compound  space group  functional  result  experimental value
C3H14FInN2O6P2  P-1  r2SCAN+rVV10  rigidity modulus 12.3 GPa; Young's modulus of elasticity 32.6 GPa; Poisson's ratio ν 0.32; mass per unit volume 2.40 g cm⁻³; bulk modulus 27.7 GPa; universal anisotropy index A^U 2.8  -
F6 Na2 U1  P3̄, No. 147  r2SCAN+U  rigidity modulus 33 GPa; Young's modulus of elasticity 85 GPa  -
Ag1 Al1 Ga1 Mg2  P2₁/m, No. 11  r²SCAN  rigidity modulus 18.2 GPa; Young's modulus of elasticity 49.8 GPa; Poisson's ratio ν 0.37; mass per unit volume 4.44 g cm⁻³; bulk modulus 61.1 GPa; universal anisotropy index A^U 7.9  -
Fe6 Ga6 Sc1  Immm, No. 71  r²SCAN  rigidity modulus 72.8 GPa; Young's modulus of elasticity 185 GPa; Poisson's ratio ν 0.27; mass per unit volume 7.37 g cm⁻³; bulk modulus 134 GPa; universal anisotropy index A^U 0.46  -
scandium tantalate (ScTaO₄)  I4₁md, No. 109  r²SCAN  rigidity modulus 100 GPa; Young's modulus of elasticity 259 GPa  -
Bi3 Hf1 Nb1 O9  P2₁, No. 4  r²SCAN  rigidity modulus 55.2 GPa; Young's modulus of elasticity 131 GPa; Poisson's ratio ν 0.19; mass per unit volume 8.73 g cm⁻³; bulk modulus 70.0 GPa; universal anisotropy index A^U 0.25  -
zircon-type scandium phosphate  -  r²SCAN  rigidity modulus 88 GPa; Young's modulus of elasticity 226 GPa  -
Co2Ga  Pnma  r²SCAN  rigidity modulus 67.9 GPa; Young's modulus of elasticity 179 GPa; Poisson's ratio ν 0.32; mass per unit volume 8.71 g cm⁻³; bulk modulus 163 GPa; universal anisotropy index A^U 2.6  -
Pt1 S6 V2  C2/m, No. 12  r2SCAN+rVV10  rigidity modulus 28.3 GPa; Young's modulus of elasticity 71.5 GPa; Poisson's ratio ν 0.26; mass per unit volume 5.14 g cm⁻³; bulk modulus 38.8 GPa; universal anisotropy index A^U 3.2  -
B2 Rh5 Zn1  Immm, No. 71  r²SCAN  rigidity modulus 82.5 GPa; Young's modulus of elasticity 221 GPa; Poisson's ratio ν 0.34; mass per unit volume 10.3 g cm⁻³; bulk modulus 229 GPa; universal anisotropy index A^U 0.63  -
TlBiS2  R-3m  r2SCAN+rVV10  rigidity modulus 24.9 GPa; Young's modulus of elasticity 63.9 GPa; Poisson's ratio ν 0.28; mass per unit volume 7.41 g cm⁻³; bulk modulus 48.7 GPa; universal anisotropy index A^U 1.6  bulk modulus 37.65 GPa (powder, equation of state under pressure)